Computed values

Calculations on TlInH2S2 (space group P-1) with HSE06+D3(BJ) yield a heat of formation of -0.31 eV per atom. Calculations on a neutral Sr vacancy in SrMg2Au (space group Cmcm) (Sr-rich) with DFT (r2SCAN) yield a formation energy of the unrelaxed defect of 2.35 eV. Calculations on Fe4SbAs (space group Imma) with SCAN+rVV10 yield a density of states within about 0.4 eV of the Fermi energy of 0.528 states/eV per atom, an electron spin polarization in an energy window around E<sub>F</sub> of -30.43 % and a max. atomic spin moment m<sub>s</sub> of 2.895 Bohr magnetons. Calculations on LiLa2CuO2Te2 (space group P-4m2) with DFT (PBEsol) yield a frequency of the lowest Γ-point optical mode (negative values denote imaginary frequencies) of 65.59 cm^-1, a direction-averaged optical dielectric constant of 7.945 and a long-wavelength refractive index n<sub>∞</sub> averaged over polarisation directions of 2.819. With r²SCAN+rVV10, we obtain for CaLaTeSe (space group R3m, rhombohedral) a resistivity × MFP, worst axis of 28.7 ×10⁻¹⁶ Ω m². With hybrid DFT (HSE06), we obtain for strontium oxide (space group P6<sub>3</sub>/mmc, hexagonal) a calculated band gap of 4.49 eV. In the lab, SrO (Fm-3m) shows a band gap of 5.8 eV. Calculations on intermetallic ScMgNb (space group P4/nmm, tetragonal) with DFT (r2SCAN) yield a reflectivity at 450 nm of 55 %, a reflectivity at 550 nm of 59 %, a reflectivity at 633 nm of 64 % and a reflectivity at 650 nm of 64 %. With DFT (r2SCAN), we obtain for AlAs<sub>3</sub>O<sub>9</sub> (space group Cc, monoclinic) an elastic constant C<sub>44</sub> of 38.5 GPa, an elastic constant C<sub>55</sub> of 49.4 GPa, an elastic constant C<sub>66</sub> of 59.1 GPa, an elastic constant C<sub>15</sub> of -18.7 GPa, an elastic constant C<sub>25</sub> of -2.8 GPa and an elastic constant C<sub>35</sub> of 0.6 GPa. With r²SCAN+rVV10, we obtain for Li<sub>2</sub>C<sub>6</sub>H<sub>4</sub>O<sub>8</sub>S<sub>2</sub>·2H<sub>2</sub>O (space group P-1, triclinic) an electron effective mass m* (in-plane) of 6.2 m_0, a density of states effective mass for electrons of 7.5 m_0, an effective density of states in the conduction band at 300 K of 5.1e+20 cm^-3, an energy separation to the next conduction band of 1.07 eV, a hole effective mass m<sub>p</sub>* of 9.4 m_0 and an effective mass of holes within the layers of 6.3 m_0. Calculations on scandium platinum phosphide (Sc<sub>2</sub>PtP) (space group Amm2, orthorhombic) with DFT (r2SCAN) yield an average volume per atom of 18.1 Å³ per atom. Calculations on magnesium palladium fluoride (MgPd<sub>2</sub>F<sub>8</sub>) (space group C2/m, monoclinic) with DFT (r2SCAN) yield an elastic constant C<sub>11</sub> of 127 GPa, an elastic constant C<sub>12</sub> of 27.4 GPa, an elastic constant C<sub>13</sub> of 26.3 GPa, an elastic constant C<sub>22</sub> of 158 GPa, an elastic constant C<sub>23</sub> of 38.1 GPa and an elastic constant C<sub>33</sub> of 127 GPa. With rev-vdW-DF2, we obtain for CdB<sub>2</sub>C<sub>8</sub>N<sub>8</sub> (space group P-3m1, trigonal) a calculated band gap of 5.63 eV. With DFT (r2SCAN), we obtain for CaEu<sub>2</sub>B<sub>10</sub>O<sub>19</sub> (space group C2, monoclinic) an E<sub>hull</sub> of 3 meV/atom, an atomization energy per atom of 6.62 eV per atom and a ρ<sub>calc</sub> of 3.93 g/cm^3. With r²SCAN+rVV10, we obtain for C<sub>4</sub>H<sub>4</sub>N<sub>2</sub>O<sub>10</sub>V<sub>4</sub>Zn (space group Cmcm, orthorhombic) an electron effective mass m* of 4.50 m_0. Calculations on MgGeB<sub>2</sub>O<sub>6</sub> (space group C2/c, monoclinic) (300 K) with DFT (r2SCAN) yield a force from third-order IFCs as % of that from second-order IFCs at classical thermal displacements of 11, a % of heat-carrying phonon scattering from 4ph processes of 3 and a percentage contribution of tunneling to thermal conductivity of 4. Calculations on Mn<sub>2</sub>TeS<sub>6</sub> (space group C2/m, monoclinic) with r²SCAN+rVV10 yield an EFG V<sub>zz</sub> (Mn) of -1.32 ×10²¹ V/m², a Mn quadrupolar asymmetry parameter η<sub>Q</sub> of 0.62, a size of the Mn NMR quadrupolar coupling C<sub>Q</sub> of 10.5 MHz, a max. NQR freq. (Mn) of 2.96 MHz, an EFG V<sub>zz</sub> (Te) of 5.05 ×10²¹ V/m² and a Te quadrupolar asymmetry parameter η<sub>Q</sub> of 0.77. With DFT (r2SCAN), we obtain for intermetallic Nd<sub>3</sub>Cu<sub>4</sub>Sn<sub>4</sub> (space group Immm, orthorhombic) a wavelength at the reflectance minimum of 630 nm and a minimum reflectance of the dip of 47 %. With PBEsol+DMFT at 600 K, paramagnetic, we obtain for alpha-Cu3V2O8 (space group P-1) (double counting: following, bands: pbesol, kelvin: 600) a largest long-lived local moment along one axis in paramagnetic DMFT of 0.88 Bohr magnetons and a largest unscreened (instantaneous) local moment along one axis within DMFT of 0.96 Bohr magnetons. Calculations on ordered Ta<sub>0.5</sub>Nb<sub>0.5</sub>Te<sub>4</sub> (space group P422, tetragonal) with DFT (PBEsol) yield an average volume per atom of 28.4 Å³ per atom. Calculations on intermetallic Ta<sub>4</sub>Nb<sub>3</sub>Au<sub>2</sub> (space group C2/m, monoclinic) with DFT (r2SCAN) yield a Ta 5d orbital occupancy per atom of 4.0, a centroid of the occupied Ta 5d PDOS (E<sub>F</sub> = 0) of -2.03 eV, a Nb 4d orbital occupancy per atom of 4.4, a centroid of the occupied Nb 4d PDOS (E<sub>F</sub> = 0) of -1.99 eV, an Au 5d orbital occupancy per atom of 9.4 and a centroid of the occupied Au 5d PDOS (E<sub>F</sub> = 0) of -5.62 eV. With r²SCAN+rVV10, we obtain for C<sub>10</sub>H<sub>10</sub>FeN<sub>12</sub>O<sub>2</sub> (space group P2<sub>1</sub>/c, monoclinic) an electron effective mass along b of 1.8 m_0, an electron mass 7° off the c-axis of 1.8 m_0 and an electron eff. mass (7° off the (100) normal) of 7.7 m_0. Calculations on intermetallic TiTaPd<sub>2</sub> (space group P4/mmm, tetragonal) with DFT (r2SCAN) yield an average volume per atom of 15.7 Å³ per atom. Calculations on the (010) face of hafnium germanide (HfGe) (space group Cmcm, orthorhombic) (d<sub>slab</sub> = 10.0 Å) with hybrid DFT (HSE06) yield a calculated band gap of 0.00 eV. Measurements on bulk HfGe (Pnma) find a band gap of 0 eV (metallic, no gap). With DFT (r2SCAN), we obtain for barium strontium plutonium oxide (Ba<sub>2</sub>SrPuO<sub>6</sub>) (space group P2<sub>1</sub>/c, monoclinic) a heat of formation of -3.07 eV per atom. When Ba2SrPuO6 (phase not stated) is measured, the formation enthalpy is -3023.3 kJ/mol (single crystal, 298.15 K).